{"compound": "Mn4Co3Rh", "space_group": "I4/mmm", "method": "r²SCAN + spin-orbit coupling", "orbital contribution to the Rh magnetic moment with spins oriented along the c axis [μ_B]": -0.022, "mL(Rh) with spins along the a direction [μ_B]": -0.022}
{"compound": "As2S3 (010) (P21/c) deposited on LaSeF (10-12) (P63/mmc)", "method": "r²SCAN+rVV10 with HSE06 band edges", "valence band offset ΔEv (positive if lower in the substrate) [eV]": -0.637, "conduction band offset ΔEc (positive if lower in the substrate) [eV]": -0.380}
{"compound": "KYbSiS4", "space_group": "P21", "method": "DFT-r2SCAN", "bulk modulus B [GPa]": 27}
{"compound": "ScAlN2", "space_group": "Pmc21", "system": "neutral vacant N site (VN), 2a site (0, 0.18, 0.56), N-rich conditions", "method": "DFT-r2SCAN", "unrelaxed defect formation energy [eV]": 4.91, "change in net magnetic moment [μ_B]": 1}
{"compound": "CaNiPtGe2", "space_group": "I-4m2", "method": "DFT-r2SCAN", "stiffness coefficient c11 [GPa]": 159, "stiffness coefficient c12 [GPa]": 50.7, "stiffness coefficient c13 [GPa]": 83.7, "stiffness coefficient c33 [GPa]": 164, "stiffness coefficient c44 [GPa]": 42.5, "stiffness coefficient c66 [GPa]": 8.4}
{"compound": "Mo2NiCuAl6", "space_group": "Amm2", "method": "DFT-r2SCAN", "remark": "doubtful", "electronic DOS in a window of about ±0.2 eV centered on the Fermi energy [states/eV per atom]": 0.407}
{"compound": "TaW3Se8", "space_group": "Imm2", "system": "+1% uniaxial deformation along [100]", "method": "GFN1-xTB (tight binding)", "V/N [Å³ per atom]": 19}
{"compound": "ponomarevite (K4Cu4OCl10)", "method": "r²SCAN+U", "E_above_hull [meV per atom]": 0.0, "calculated density [g/cc]": 2.74, "measured": "density 2.78 g/cm³ (ponomarevite, measured specific gravity)"}
{"compound": "Ba5IrAu2", "space_group": "C2/c", "method": "DFT-r2SCAN", "computed energy gap [eV]": 0.0}
{"compound": "3R-AgAlO2", "system": "-0.75% uniaxial deformation along [1-100]", "method": "PET-OMAD-S (machine-learned potential)", "V/N [Å³ per atom]": 11, "measured": "unstrained AgAlO2 (P63/mmc): volume 11.09 Å³/atom (diffraction)"}
{"compound": "Sc3RhGa3Ge2", "space_group": "P-62m", "method": "DFT-r2SCAN", "nearest-neighbour bond length d(Rh–Ga) [Å]": 2.58, "nearest-neighbour bond length d(Ga–Ge) [Å]": 2.59, "nearest-neighbour bond length d(Sc–Rh) [Å]": 2.75}
{"compound": "RbAu", "space_group": "Pm-3m", "method": "G0W0 with the Wannier-Mott model (from r²SCAN)", "remark": "estimated for the indirect exciton, with the direct one at 3.05 eV, and with the binding by the Wannier-Mott model", "computed G0W0+BSE optical gap [eV]": 1.51}